Calculated properties

At the optB86b-vdW level, Nb1 Se4 Te1 [Cmc21] shows an E_f of -0.42 eV/atom.
According to DFT (PBE), galena (PbS) [Fm-3m] (+1.2% biaxial strain in the (001) plane) has a strain energy per atom of 3.103 meV/atom and an average of the two in-plane principal stresses (tension taken as positive) of 1.519 GPa.
According to a learned potential, quasi-harmonic to first order, on a structure that the potential relaxed and DFT didn't, Li4 P2 Zn1 [Pmm2] has an average linear thermal expansion coefficient at 300 K (machine-learning potential) of 24.6 ppm/°C, a Grüneisen parameter γ at 300 K (MLIP) of 1.55, a thermal pressure coefficient αK_T at 300 K (MLIP) of 3.78 MPa/K, an α_a(300 K) from a machine-learned interatomic potential of 30.2 ppm/°C, a linear thermal expansion coefficient along the b axis at 300 K from a machine-learned potential of 19.6 ppm/°C and a MLIP-predicted c-axis CTE at 300 K of 24.0 ppm/°C.
At the r2SCANh level, FeO [R-3m] shows a maximum local magnetic moment of 3.49 Bohr magnetons, a saturation magnetization of 0.00 T and an E(lowest non-FM order) − E(FM) of -13 meV per magnetic atom. When FeO (Fm-3m) is measured, the ordered moment is 4.03 μB (for Fe, for the composition Fe₀.₉₉O, at 8 K, by neutron diffraction, on a powder).
According to r2SCAN+rVV10, Na2 Nb3 O9 Rb1 [P6mm] has an atomic volume of 14.1 Å³ per atom.
At the PBE0 level, Ge3Si [P-4m2] (-1.5% biaxial strain in the (001) plane) shows a calculated minimum direct band gap of 1.886 eV.
According to DFT (PBE), hexagonal MnFeP [P-62m] (transition: Curie) has a magnetic disordering energy of 106 meV per spin, a fraction of the local moment magnitude retained in the spin-disordered state of 85 % and a change in pressure from ordered to disordered local moments of -1.3 GPa.
According to PET-MAD-S 1.6 (machine-learned potential), Nb1 Ru2 [I4/mmm] has a lowest zone-center optical phonon frequency (negative if imaginary) of 99.80 cm^-1.
According to r2SCAN meta-GGA, Ir1 Na1 O3 [Pmma] (no spin) has an E_f of -1.16 eV/atom.
At the DFT-LDA level, P1 Pb1 [P-3m1] shows a net magnetic moment μ of 0.00 Bohr magnetons per atom.
According to DFT-LDA, rutile ZnF2 [P42/mnm] (at 6 GPa) has an atomic volume of 10.7 Å³ per atom. Experimentally, ZnF2 (P42/mnm) at ambient pressure has a volume of 11.56 Å³/atom (diffraction).
According to a calculation of effective masses (r2SCAN on LDA's structure, without spin-orbit coupling), Ca1 Ge1 N2 [I-42d] has a smallest principal effective mass of holes of 0.48 m_e, a hole effective mass in the heaviest direction of 1.88 m_e, a valence-band DOS effective mass of 1.14 m_e, a splitting between the top two valence bands at the VBM of 0.78 eV and a smallest separation ΔE_min to the next band for near-edge hole states of 0.68 eV.